AcCFN$_{2}$ (Cmcm)
functional: HSE06
calculated band gap: 4.39 eV

Cl$_{4}$GaK (Pnna)
functional: HSE06
calculated band gap: 5.95 eV

AgAlSc$_{4}$Se$_{8}$ (P-42m)
functional: r2SCAN
calculated band gap: 1.95 eV

AlTa$_{2}$Zn (Amm2), (001) in-plane biaxial strain of +2%
functional: r²SCAN+SOC
calculated band gap: 0.00 eV

Mg$_{5}$SSe$_{2}$Te$_{3}$Zn (Pm)
functional: r²SCAN-L
calculated band gap: 2.01 eV

Al$_{2}$In (I4/mmm)
functional: HSE06
remark: doubtful: it relaxed to a cell whose proportions differ from the given one's by over 8%
calculated band gap: 0.00 eV

AlLiO$_{2}$ (I-42d)
functional: HSE06
calculated band gap: 6.97 eV

AsF$_{6}$ISe$_{6}$ (P2/c)
functional: HSE06
calculated band gap: 2.30 eV

KLu(C$_{2}$O$_{4}$)$_{2}$·4H$_{2}$O (I4$_{1}$/a)
functional: HSE06
calculated band gap: 5.30 eV

AlIn$_{4}$P$_{5}$ (I-4m2), (100) facet, film thickness 6.1 Å
functional: LDA
calculated band gap: 0.39 eV
experimental value: Al0.2In0.8P (P63mc): band gap 1.8 eV (nanostructure, 300 K, broad cathodoluminescence peak assigned to the shell)

Br$_{3}$CsGe (P4/mmm)
functional: LDA
calculated band gap: 0.54 eV

AgO$_{4}$Se (C2/c)
functional: HSE06
calculated band gap: 1.95 eV